Computed values

r2SCAN+DMFT at 600 K with a fixed double counting gives LuVGe (I4/mmm) (double counting: fixed, bands: r2scan, kelvin: 600) a proportion of states on the magnetic ions at the poorer edge of the DMFT band gap, defined as 0 if the gap is absent or set by a broad band of 0.00 % and an electronic heat capacity coefficient by DMFT of 9.6 mJ/(mol K²).
r2SCAN predicts that Ti3Rh2Zn (P4/mmm) has an E above hull of 71 meV atom⁻¹, a cohesive energy of 5.00 eV per atom, a DOS at EF of 0.94 per eV per atom, a bare Sommerfeld coefficient of 13.32 mJ/(mol K²) and a mass density of 7.70 g/cm³.
r2SCAN predicts that Ta5Mo2 (P-1) has an E above hull of 70 meV atom⁻¹, a cohesive energy of 7.36 eV per atom, a DOS at EF of 0.97 per eV per atom, a bare Sommerfeld coefficient of 15.96 mJ/(mol K²), a mass density of 15.07 g/cm³ and a formation energy E_f calculated with spin–orbit coupling (SOC) of -0.074 eV per atom.
r2SCAN+rVV10 gives AlSiS (R-3m) a CV at 50 K of 9.6 J/(mol K), a CV at 100 K of 27.0 J/(mol K), a CV at 200 K of 51.3 J/(mol K), a CV at 298 K of 61.8 J/(mol K), a CV at 600 K of 71.1 J/(mol K) and a CV at 1000 K of 73.5 J/(mol K).
r2SCAN gives YAgAu2Al2 (P-3m1) an E above hull of 45 meV atom⁻¹, a cohesive energy of 4.11 eV per atom, a DOS at EF of 0.40 per eV per atom, a bare Sommerfeld coefficient of 5.58 mJ/(mol K²), a mass density of 9.38 g/cm³ and a formation energy E_f calculated with spin–orbit coupling (SOC) of -0.634 eV per atom.
r2SCAN predicts that BaTe2O6 (Cmcm) has a mass density at 300 K of 6.02 g/cm³, a static bulk modulus B0 of 78 GPa, a 0 K bulk modulus of 75 GPa, a 300 K bulk modulus of 72 GPa, a constant-pressure heat capacity at 300 K of 177.3 J/(mol K) and a heat capacity per unit mass at 300 K of 0.363 J/g·K. In the lab, it shows a bulk modulus of 88 GPa (synchrotron X-ray diffraction in a diamond-anvil cell).
r2SCAN+rVV10 predicts that InSn2Te4 (I-42d) has an E above hull of 56 meV atom⁻¹, a cohesive energy of 3.06 eV per atom, a DOS at EF of 0.29 per eV per atom, a bare Sommerfeld coefficient of 4.69 mJ/(mol K²), a mass density of 6.06 g/cm³ and a formation energy E_f calculated with spin–orbit coupling (SOC) of -0.255 eV per atom.
r2SCAN predicts that Ba2Mg12Au7 (P-6) has an E above hull of 0.0 meV atom⁻¹, a cohesive energy of 2.87 eV per atom, a DOS at EF of 0.44 per eV per atom, a bare Sommerfeld coefficient of 21.8 mJ/(mol K²), a mass density of 6.90 g/cm³ and a formation energy E_f calculated with spin–orbit coupling (SOC) of -0.570 eV per atom.
r2SCAN predicts that Sc3RuC4 (Immm) has an E above hull of 0.0 meV atom⁻¹, a cohesive energy of 6.69 eV per atom, a DOS at EF of 0.32 per eV per atom, a bare Sommerfeld coefficient of 6.08 mJ/(mol K²) and a mass density of 5.12 g/cm³.
r2SCAN predicts that Rb5Pu2F12 (C2/m) has an E above hull of 15 meV atom⁻¹, a cohesive energy of 4.58 eV per atom, a DOS at EF of 0.54 per eV per atom, a bare Sommerfeld coefficient of 24.3 mJ/(mol K²), a mass density of 5.03 g/cm³ and a formation energy E_f calculated with spin–orbit coupling (SOC) of -3.488 eV per atom.
r2SCAN predicts that La2Ag3ZnGa4 (P-4m2) has an E above hull of 63 meV atom⁻¹, a cohesive energy of 3.38 eV per atom, a DOS at EF of 0.46 per eV per atom, a bare Sommerfeld coefficient of 10.9 mJ/(mol K²) and a mass density of 7.54 g/cm³.
r2SCAN+U gives Ni2ScSbO6 (R3) a CV at 50 K of 16 J/(mol K), a CV at 100 K of 64 J/(mol K), a CV at 200 K of 145 J/(mol K), a CV at 298 K of 188 J/(mol K), a CV at 600 K of 231 J/(mol K) and a CV at 1000 K of 242 J/(mol K).
PBEsol+DMFT predicts that CoNi3 (P-6m2) (under biaxial strain of +0.5% in the (0001) plane) has a γel of 72.88 mJ/(mol K²).
r2SCAN+rVV10 predicts that ZrP2O6F2 (P-3m1) has a CV at 50 K of 36 J/(mol K), a CV at 100 K of 84 J/(mol K), a CV at 200 K of 144 J/(mol K), a CV at 298 K of 182 J/(mol K), a CV at 600 K of 236 J/(mol K) and a CV at 1000 K of 258 J/(mol K).
r2SCAN predicts that Ti3Mo3Ga2 (R32) has an E above hull of 66 meV atom⁻¹, a cohesive energy of 4.89 eV per atom, a DOS at EF of 0.92 per eV per atom, a bare Sommerfeld coefficient of 17.36 mJ/(mol K²) and a mass density of 7.66 g/cm³.
r2SCAN, quasi-harmonic to first order, at constant pressure, with the electrons' part, if any gives YCoC (Pmmm) a Cp(300 K) from r2SCAN of 61.5 J/(mol K).